DFT results

BiLiS2 (space group I41/amd, #141) was studied in HSE06, where its theoretical bandgap energy equals 1.11 eV.

Ni3BaAs2 (space group P6/mmm, #191) was studied in r2SCAN, where its calculated density equals 7.51 g cm⁻³, its energy above the lowest-energy combination of other phases equals 271 meV per atom, its crystal binding energy relative to isolated atoms equals 3.99 eV per atom and its electronic DOS g(E_F) equals 0.81 per eV per atom.

ThSe (space group Fm-3m) was studied in r2SCAN, where its ΔE_f equals -1.72 eV per atom.

InAgSiTe4 (space group Pc, #7) was studied in r2SCAN+rVV10, where its net magnetization equals 0.00 μ_B/atom.

Within PET-OMAD-S (machine-learned potential), PtTiSi (space group F-43m, #216) is found to have a bulk elastic modulus of 179 GPa.

Within PBE, NaOCN (space group R3m, #160) is found to have a bulk elastic modulus of 24 GPa.

Measurements on Na3Sb (P63/mmc) find a volume of 29.48 Å³/atom (diffraction). cubic Na3Sb (space group Fm-3m, #225) was studied in PBEsol, where its cell volume per atom equals 25.8 Å³/atom.

Within rev-vdW-DF2, TaWN2 (space group P-6m2) (on the lattice of TaNbN2) is found to have a theoretical bandgap energy of 0.00 eV.

Experimentally, Zr (P63/mmc) has a cohesive energy of 610 kJ/mol (enthalpy of atomisation). Experimentally, Zr (β, bcc, Im-3m) has a density of 6.44 g/cm³ (high-temperature phase). Within r2SCAN, body-centered cubic Zr (no spin) is found to have a calculated density of 6.61 g cm⁻³, a crystal binding energy relative to isolated atoms of 5.56 eV per atom and an electronic DOS g(E_F) of 1.69 per eV per atom.

Ti2NaKO5 (space group Cm, #8) was studied in r2SCAN, where its theoretical bandgap energy equals 3.86 eV.

Within r2SCAN+U, NiTa2O6 (space group P21/c) is found to have a current spin polarization along the optimal direction of 0.0 %, a maximum altermagnetic splitting ΔE_max of 0.00 eV, an average altermagnetic (AM) splitting of opposite-spin bands of 0.000 eV and an altermagnetic (AM) stabilisation energy ΔE = min(E_non-AM) − min(E_AM) of -2.0 meV per magnetic atom.

ordered Sc0.5Al0.5N (space group P3m1, #156) (-4.5% biaxial strain in the (0001) plane) was studied in LAK, where its cell volume per atom equals 12.0 Å³/atom.

Experiment gives La2CaS4 (Th3P4 type, I-43d) a band gap of 2.7 eV (powder). Within DD-r2SCANH with spin-orbit coupling, La2CaS4 (space group I-42d, #122) is found to have a theoretical bandgap energy of 3.41 eV.

NiCoCa2Si6 (space group Amm2, #38) was studied in r2SCAN (remark: the magnetic order is undecided), where its maximum atomic magnetic moment μ_max equals 0.29 μ_B, its saturation magnetization equals 0.00 T, its magnitude of the spin polarisation P at the Fermi energy equals 0.0 % and its E(lowest non-FM order) − E(FM) equals -2 meV per magnetic atom.

W2PSe4Cl3 (space group R3, #146) was studied in r2SCAN+rVV10, where its theoretical E_P at the smallest direct gap equals 3.19 eV.

Within r2SCAN, VNi6Al (space group P4/mmm) is found to have a calculated density of 8.21 g cm⁻³, an energy above the lowest-energy combination of other phases of -10 meV per atom, a crystal binding energy relative to isolated atoms of 4.87 eV per atom and an electronic DOS g(E_F) of 0.15 per eV per atom.

Within PET-OMat-S (machine-learned potential), ordered In0.6Al0.4P (space group R3m, #160) is found to have a bulk elastic modulus of 67 GPa.

AuNaTe2 (space group C2/m, #12) was studied in HSE06, where its theoretical bandgap energy equals 0.00 eV.

A (110)-oriented surface of Bi2IrHf4Na (space group I4/mcm, #140) (another cut) was studied in r2SCAN, where its surface energy γ equals 0.63 J/m².

Mg2BaP2 (space group P-3m1, #164) was studied in PBEsol, where its bulk elastic modulus equals 55 GPa.

SnTiO4 (space group P2/c, #13) was studied in HSE06, where its theoretical minimum direct band gap equals 4.58 eV.

Within r2SCAN, InRbH4 (space group I41/a, #88) is found to have a ΔE_f of -0.13 eV per atom.

Within PBEsol+DMFT at 600 K, NbCo2O6 (space group P-31m, #162) (double counting: following, kelvin: 600) is found to have a minimum of the magnetic-ion character at the VBM and at the CBM (DMFT, 0 if gapless or if the gap is set by a wide band) of 0.0 %.

SrCu (space group P63/mmc) (wavelength: 555, thickness: 10) was studied in PBEsol, for the best-conducting or the mean polarisation, where its lowest plasmon resonance energy (max-conductivity or avg. polarization) equals 5.48 eV.

lanarkite-type MoPb2O5 (+2% uniaxial strain along [100]) was studied in PBEsol+U, where its theoretical minimum direct band gap equals 2.987 eV.

ReVBr6 (space group P-31m, #162) was studied in r2SCAN+U, where its maximum atomic magnetic moment μ_max equals 2.38 μ_B and its saturation magnetization equals 0.00 T.

Measurements on VRbBr3 (P63/mmc) find a volume of 29.85 Å³/atom (diffraction). Within r2SCAN, VRbBr3 (space group P63/mmc, #194) is found to have a cell volume per atom of 30.4 Å³/atom.

Within r2SCAN, MgAg3Al2 (space group Immm) is found to have a bulk elastic modulus of 95 GPa.

Within PBEsol, Ag2Cd (space group R-3m) (on the lattice of Ag2In) is found to have an average DOS within approximately ±0.2 eV of the Fermi level of 0.285 states/eV per atom, a direction-averaged Drude plasma frequency of 8.154 eV, an intraband plasma frequency ω_p (E ∥ ab) of 7.850 eV, an intraband plasma energy for polarisation parallel to the c axis of 8.729 eV, a ρ × λ (directional average) of 10.10 10⁻¹⁶ Ω m² and an in-plane ρλ product of 10.59 10⁻¹⁶ Ω m².

WF3 (space group Pm-3m) was studied in r2SCAN+U, where its calculated density equals 5.67 g cm⁻³ and its energy above the lowest-energy combination of other phases equals 32 meV per atom.

In the lab, LiF (Fm-3m) shows a volume of 8.17 Å³/atom (diffraction). Within PBE, LiF (space group Pm-3n, #223) (no spin) is found to have a cell volume per atom of 12.7 Å³/atom.

AlSc2N3 (space group P-3m1, #164) was studied in PBEsol, where its lowest zone-center optical phonon frequency (negative if imaginary) equals 185.7 cm^-1, its average κ_L at 300 K equals 23.07 W/m-K, its in-plane (⊥ c) lattice thermal conductivity at 300 K equals 23.39 W/m-K and its average lattice thermal conductivity of the isotopically pure crystal at 300 K equals 23.07 W/m-K.